Simulation summary

r²SCAN predicts that Al2 In1 Sr8 (Immm, No. 71) has a volume per atom of 39.0 Å³ per atom. r²SCAN gives face-centered cubic Al a volume per atom of 15.9 Å³ per atom. In experiments on it, the volume is 16.60 Å³/atom (diffraction). LAK predicts that Al2 As1 P1 (P-6m2, No. 187) (1 + 1 superlattice) has a volume per atom of 17.1 Å³ per atom. GGA-PBEsol predicts that Ba1 Hg1 Pd2 Pt6 Si8 (P1, No. 1) has a volume per atom of 17.8 Å³ per atom. r²SCAN+rVV10 predicts that C16H11Cl2CuN3O2 (P-1) has a volume per atom of 10.6 Å³ per atom. r²SCAN predicts that Ge4 Ni4 Zr3 (Immm, No. 71) has a volume per atom of 15.0 Å³ per atom. GGA-PBEsol gives Al1 S2 Tl1 (I4/mcm, No. 140) a volume per atom of 23.9 Å³ per atom. r²SCAN gives Ag2 F1 Pd1 (P-6m2, No. 187) a volume per atom of 14.7 Å³ per atom. r²SCAN gives C2 Pd1 Rb2 (P-3m1, No. 164) a volume per atom of 26.5 Å³ per atom. As measured, it has a volume of 26.30 Å³/atom (diffraction). HSE gives K2LiSb3O9 (Pnn2) a volume per atom of 14.2 Å³ per atom. SevenNet-0 (machine-learned potential) predicts that Hf1 In1 N1 Y2 (P4/mmm, No. 123) has a volume per atom of 20.9 Å³ per atom. GGA-PBEsol gives In4 N3 P1 (Cm, No. 8) a volume per atom of 17.7 Å³ per atom. r²SCAN predicts that Al1 Ir2 Ti1 (P4/mmm, No. 123) has a volume per atom of 14.2 Å³ per atom. r²SCAN+SOC gives Cu1 Nb2 (P4/nmm, No. 129) a volume per atom of 16.1 Å³ per atom. r²SCAN predicts that F8 Pd2 Tl1 (C2/c, No. 15) has a volume per atom of 15.5 Å³ per atom. r²SCAN predicts that Al2 B2 Cr1 Mo1 (Amm2, No. 38) has a volume per atom of 10.9 Å³ per atom. r²SCAN+rVV10 predicts that C26H22Ag2F14O4S2 (P-1) has a volume per atom of 10.6 Å³ per atom. r²SCAN predicts that C1 Cr1 Mo1 N1 (P-3m1, No. 164) has a volume per atom of 9.1 Å³ per atom. r²SCAN+rVV10 gives BaAl2Cl8 (P2/c) a volume per atom of 29.5 Å³ per atom. r²SCAN+rVV10 predicts that C<sub>13</sub>H<sub>11</sub>NO<sub>5</sub> (P-1, No. 2) has a volume per atom of 9.4 Å³ per atom. r²SCAN+rVV10 gives Sb16 Te3 (R-3m, No. 166) a volume per atom of 31.1 Å³ per atom. LDA gives Ba4 Cl1 Sb1 Te2 (I4/mmm, No. 139) a volume per atom of 39.0 Å³ per atom. HSE gives Co4ZnAl3 (P4/mmm) a volume per atom of 11.2 Å³ per atom. PET-MAD-S 1.6 (machine-learned potential) gives Ag1 Ru5 Ta4 (C2/m, No. 12) a volume per atom of 15.7 Å³ per atom. GGA-PBEsol gives N8 Si5 Sn1 (I-4, No. 82) a volume per atom of 10.4 Å³ per atom. AM05 gives B2 Be1 C2 (Pnnm, No. 58) a volume per atom of 7.3 Å³ per atom. rMS-RPBEl gives Co2ZnGe (Cmmm) a volume per atom of 11.6 Å³ per atom. r²SCAN+rVV10 predicts that Br6 Ca1 Ge1 Tl2 (R3, No. 146) has a volume per atom of 32.8 Å³ per atom. GGA-PBEsol predicts that As3 Au4 Ba2 Ca2 P1 (Cm, No. 8) (at 2 GPa) has a volume per atom of 22.8 Å³ per atom. HSE predicts that In6 Sr1 Zn4 (P-6m2, No. 187) has a volume per atom of 23.6 Å³ per atom. LDA predicts that SrPbH2O2ClBr (P3m1) (2 + 2 superlattice) has a volume per atom of 18.0 Å³ per atom. rev-vdW-DF2 predicts that B4 In2 P1 Sb5 (P3m1, No. 156) (+1.5% biaxial strain in the (0001) plane) has a volume per atom of 22.2 Å³ per atom.